rev-vdW-DF2 gives P$_2$S$_8$Zn$_3$ in P$\bar{4}$n2, No. 118 a calculated E$_g$ (direct) of 2.24 eV. When it is measured, the band gap is 3.12 eV (optical). r2SCAN+rVV10 gives BeF$_2$H$_6$N$_2$ in P2$_1$/c, No. 14 a calculated E$_g$ (direct) of 6.78 eV. r2SCAN+rVV10 gives C$_{30}$H$_{28}$Cu$_2$N$_6$O$_{12}$ in P$\bar{1}$, No. 2 a calculated E$_g$ (direct) of 1.63 eV. B3LYP predicts that FeSi-type OsSi in P213 (on the r2SCAN structure) has a calculated E$_g$ (direct) of 1.55 eV. Experiment gives it a band gap of 0.34 eV (direct). r2SCANh predicts that CaGa2Se4 in Fddd has a calculated E$_g$ (direct) of 3.09 eV, a calculated band gap with SOC of 2.98 eV, a mass density of 4.63 g/cm³ and an E$_{compound}$ − E$_{competing}$ phases of -10 meV per atom. As measured, it has a density of 4.68 g/cm³ (BaIn2Se4 type, directly measured density). HSE gives Pb2(PO4)I in P21/c a calculated E$_g$ (direct) of 3.84 eV, a calculated band gap with SOC of 3.21 eV and a calculated smallest direct gap including spin–orbit coupling (SOC) of 3.22 eV. r2SCAN+U gives Cd2CoNpO6 in P21/c a calculated E$_g$ (direct) of 2.17 eV and a calculated band gap with SOC of 1.82 eV. HSE predicts that BaC$_2$NiO$_6$ in R$\bar{3}$, No. 148 has a calculated E$_g$ (direct) of 5.27 eV. HSE predicts that As$_2$BrLa$_5$O$_{10}$ in C2/m, No. 12 has a calculated E$_g$ (direct) of 4.44 eV and a calculated band gap with SOC of 4.42 eV. r²SCAN gives CaO$_7$Rb$_2$V$_2$ in P2$_1$/c, No. 14 a calculated E$_g$ (direct) of 3.92 eV. r2SCAN+rVV10 gives Cl$_8$Li$_2$PbPu in P$\bar{1}$, No. 2 a calculated E$_g$ (direct) of 0.85 eV and a calculated band gap with SOC of 0.92 eV. HSE gives C$_{13}$H$_{11}$BrO$_5$ in P$\bar{1}$, No. 2 a calculated E$_g$ (direct) of 3.31 eV and a calculated band gap with SOC of 3.31 eV. HSE gives AgBiF$_6$Tl$_2$ in C2/m, No. 12 a calculated E$_g$ (direct) of 3.83 eV, a calculated band gap with SOC of 3.46 eV and a calculated smallest direct gap including spin–orbit coupling (SOC) of 3.58 eV. HSE gives MnC6O6N2H6S2F6 in P-1 a calculated E$_g$ (direct) of 6.36 eV. GW (G₀W₀@r2SCAN) predicts that Sr3Ga2P4 in C2/c has a calculated E$_g$ (direct) of 2.14 eV, a VBM quasiparticle weight Z of 0.76, a spectral weight of the quasiparticle peak at the CBM of 0.79, a calculated band gap with SOC of 2.04 eV and a calculated smallest direct gap including spin–orbit coupling (SOC) of 2.13 eV. HSE predicts that half-Heusler AlLiSi has a calculated E$_g$ (direct) of 2.29 eV and a calculated band gap with SOC of 0.47 eV.